Mg<sub>2</sub>S<sub>3</sub>SeSn<sub>2</sub> [Pmm2, #25] was studied in DFT (PBEsol) (remark: without LO-TO splitting), where its highest-frequency Γ mode without LO–TO splitting equals 324 cm^-1.

BeSeTe<sub>4</sub>Zn<sub>4</sub> [Imm2, #44] ((001)-plane biaxial strain: +1.5%, cell clamped out of plane) was studied in r2SCAN meta-GGA (remark: without LO-TO splitting), where its highest-frequency Γ mode without LO–TO splitting equals 427 cm^-1.

Within DFT-LDA, O<sub>6</sub>Ru<sub>2</sub>Sr [P-31m, #162] ((0001)-plane biaxial strain: -4.5%) (remark: without LO-TO splitting) is found to have a highest-frequency Γ mode without LO–TO splitting of 649 cm^-1. Experiment gives unstrained O6Ru2Sr (layered hexagonal, Ru honeycomb, P-31m) a highest zone-centre phonon of 632.5 cm⁻¹ (powder, 300 K, polarized Raman).

Within DFT (PBEsol), MAX-phase V2GaC (remark: without LO-TO splitting) is found to have a highest-frequency Γ mode without LO–TO splitting of 726 cm^-1.

Within r2SCAN+U, iron orthovanadate (FeVO<sub>4</sub>) [P-1, #2] (remark: without LO-TO splitting) is found to have a highest-frequency Γ mode without LO–TO splitting of 824 cm^-1.

Within MACE-MPA-0 (machine-learned potential), FeMnNi<sub>6</sub> [P4/mmm, #123] (remark: without LO-TO splitting) is found to have a highest-frequency Γ mode without LO–TO splitting of 268 cm^-1.

CuAl2-type NiZr<sub>2</sub> was studied in r2SCAN meta-GGA (remark: without LO-TO splitting), where its highest-frequency Γ mode without LO–TO splitting equals 207 cm^-1.

Sc<sub>2</sub>SiTe [R-3m, #166] ((10-10)-plane biaxial strain: +2%) was studied in DFT (PBEsol) (remark: without LO-TO splitting), where its highest-frequency Γ mode without LO–TO splitting equals 320 cm^-1.

Within r2SCAN meta-GGA, MgO<sub>6</sub>PtSc<sub>2</sub> [R-3, #148] (remark: without LO-TO splitting) is found to have a highest-frequency Γ mode without LO–TO splitting of 677 cm^-1.

FH<sub>2</sub>K<sub>3</sub> [Immm, #71] was studied in HSE06 hybrid DFT (remark: without LO-TO splitting), where its highest-frequency Γ mode without LO–TO splitting equals 698 cm^-1.

SiTiZn<sub>2</sub> [P4/mmm, #123] ((001)-plane biaxial strain: -2%) was studied in DFT-LDA (remark: without LO-TO splitting), where its highest-frequency Γ mode without LO–TO splitting equals 383 cm^-1.

Within MACE-MPA-0 (machine-learned potential), BeMgSe<sub>4</sub>Zn<sub>2</sub> [I-42m, #121] (remark: without LO-TO splitting) is found to have a highest-frequency Γ mode without LO–TO splitting of 451 cm^-1.

Ag<sub>2</sub>CdGeSe<sub>2</sub>Te<sub>2</sub> [C2, #5] was studied in r2SCAN+rVV10 (remark: without LO-TO splitting), where its highest-frequency Γ mode without LO–TO splitting equals 260 cm^-1.

Within r2SCAN+rVV10, ordered CdTe<sub>0.75</sub>S<sub>0.25</sub> [Pmm2, #25] (remark: without LO-TO splitting) is found to have a highest-frequency Γ mode without LO–TO splitting of 259 cm^-1.